Computed values

Within r2SCAN meta-GGA, rhombohedral BaCaCu3 (R-3m, no. 166) is found to have a magnetic moment of 0.0 μB per atom. Within r2SCAN+D3(BJ), Al3AsSb2 (I-4m2) is found to have an effective mass of electrons of 0.20 m_e. Within a learned potential, Reuss's bound at 300 K, on a structure that the potential relaxed and DFT didn't, hexagonal Bi3Nb2NiZr3 (P6_3/mcm, no. 193) is found to have a Reuss bulk modulus at 300 K from a machine-learning interatomic potential of 125.7 GPa. ScSn3F9 (R-3) was studied in r2SCAN+rVV10, where its magnetic moment equals 0.0 μB per atom. rhombohedral Bi5Cd5Li4 (R3m, no. 160) was studied in r2SCAN+rVV10, where its D_calc equals 6.98 g/cm³, its E_hull (compound itself excluded from the hull) equals 31 meV per atom, its crystal binding energy relative to isolated atoms equals 2.09 eV atom⁻¹ and its D(E_F) equals 0.20 per eV per atom. Within r2SCAN meta-GGA, trigonal MgO2Zn (P3m1, no. 156) is found to have a calculated energy gap of 2.3 eV. Experimentally, MgO2Zn (alloy, P63mc) has a band gap of 4.5 eV (film). Within Tersoff (force field), ZnO (F-43m) (-1.5% uniaxial strain along [111]) is found to have a strain energy of 1.224 meV per atom and a uniaxial stress (tension positive) of -2.206 GPa. Within r2SCAN+U, cubic Cs2I6MnV (Fm-3m, no. 225) is found to have an effective mass of electrons of 0.27 m_e. Within r2SCAN meta-GGA, trigonal KO8ScW2 (P-3m1, no. 164) is found to have a D_calc of 4.60 g/cm³, an E_hull (compound itself excluded from the hull) of 26 meV per atom and a crystal binding energy relative to isolated atoms of 6.32 eV atom⁻¹. hexagonal AlC2Mo (P-6m2, no. 187) was studied in r2SCAN meta-GGA, where its ρ_ab (phonon-limited, 300 K) equals 10.48 micro-ohm cm, its ρ_c (phonon-limited, 300 K) equals 11.69 micro-ohm cm and its electron mean free path at 300 K equals 14.98 nm. BiMnO3 (Pnma) was studied in r2SCAN+U, where its formation enthalpy equals -1.7 eV atom⁻¹. Within PET-OMAD-S (machine-learned potential), cubic AlTaTiW (F-43m, no. 216) is found to have a B_0 of 167 GPa. Within r2SCAN meta-GGA, tetragonal CsInS2 (I-42d, no. 122) is found to have a D_calc of 3.98 g/cm³ and a crystal binding energy relative to isolated atoms of 3.39 eV atom⁻¹. monoclinic CuPt2S4 (P2/m, no. 10) was studied in r2SCAN meta-GGA, where its effective hole mass m_h* along the direction of largest mass equals 1.908 m_e, its energy separation to the next band at the valence band maximum equals 0.90 eV and its average effective mass of the heavier carrier equals 0.77 m_e. trigonal MgS2Tl2 (P-3m1, no. 164) was studied in r2SCAN+rVV10, where its formation enthalpy equals -0.9 eV atom⁻¹. ThCr2Si2-type As2BaFe2 was studied in r2SCAN meta-GGA, where its DOS within ~0.2 eV of E_F equals 0.602 states/eV per atom. triclinic In3P3S4Sn4 (P1, no. 1) was studied in r2SCAN+rVV10, where its mean atomic volume equals 25 Å³ per atom. Within rev-vdW-DF2, a freestanding sheet of SSeTi (two monolayers stacked with a 180° twist, sulfur above selenium) is found to have a DOS within ~0.2 eV of E_F of 0.221 states/eV per atom and an interlayer binding energy of the bilayer of 0.260 J/m². tetragonal BLaNV (P4/nmm, no. 129) was studied in PET-OMat-S (machine-learned potential), where its lowest zone-center optical phonon frequency (negative if imaginary) equals 102.8 1/cm. hexagonal BCSc (P6_3/mmc, no. 194) was studied in r2SCAN meta-GGA, where its formation enthalpy equals -0.7 eV atom⁻¹. A (110) slab of tetragonal CrMnTe2 (P4/mmm, no. 123) (t_film = 5.7 Å) was studied in DFT (PBE), where its γ_surf equals 0.2 J/m². hexagonal GaGeK (P6_3/mmc, no. 194) was studied in r2SCAN+rVV10, where its magnetic moment equals 0.0 μB per atom. TaWCo6 (P-6m2) was studied in r2SCAN meta-GGA, where its lowest zone-center optical phonon frequency (negative if imaginary) equals 107.7 1/cm. orthorhombic Hg2PrRh2Tl5 (Amm2, no. 38) was studied in r2SCAN+rVV10, where its mean atomic volume equals 23 Å³ per atom.